formula  space group  system  theory  remark  result  measured
VP2O7  P-1  -  r2SCAN+U  -  Neel temperature 3.0 K; mean-field ordering temperature 7.5 K; Weiss temperature θ_W 4.0 K  VP2O7 (C2/c): Néel temperature 1.93 K (from the ³¹P NMR relaxation rate, on a polycrystal)
YCoGa5  P4/mmm  (100) surface, ending in YCoGa2 over 3 Ga and, on the other side, ending in 3 Ga over YCoGa2  r²SCAN  -  mean surface energy γ 1.30 J m⁻²; average of the principal surface stresses (mean of both faces, tension positive) 1.8 N/m  -
Ge3SiO8  #154  oxygen-site vacancy, 6c (0.19, 0.55, 0.92)  HSE  further charges may be stable  zero-phonon transition energy for hole capture by the q = -1 defect 5.61 eV; E_rel (h⁺ capture at q = -1) 1.34 eV; mean phonon energy ħω for hole capture at q = -1 65 meV; classical barrier height E_b for nonradiative h⁺ capture at q = -1 3.40 eV; peak photon energy emitted if hole capture by the -1 charge state is radiative 4.27 eV; free-to-bound emission linewidth at 300 K (hole capture in charge state -1) 0.75 eV  -
beta-K2SO4-type Cs2ZnCl4  -  -  r2SCAN+rVV10  -  number of electrons in occupied 5p states per Cs atom 6.0; occupied Cs 5p band centre relative to the VBM -5.99 eV; number of electrons in occupied 3d states per Zn atom 10; occupied Zn 3d band centre relative to the VBM -4.69 eV; number of electrons in occupied 3p states per Cl atom 5.7; occupied Cl 3p band centre relative to the VBM -1.03 eV  -